Calculated properties

## Ga<sub>2</sub>CuPt (space group I-4m2)
r2SCAN results
volume: 14.0 Å3/atom

## beta-TeO2 (space group Pbca), -1.6% uniaxial strain along [001]
r²SCAN+D3(BJ) results
volume: 15.1 Å3/atom
measured: unstrained TeO2 (Pbca): volume 15.36 Å³/atom (diffraction)

## BaRhIrSn2 (space group P4/nmm)
MS-B86bl results
volume: 23.2 Å3/atom

## VMgO<sub>2</sub> (space group Fd-3m)
r²SCAN+U results
volume: 9.7 Å3/atom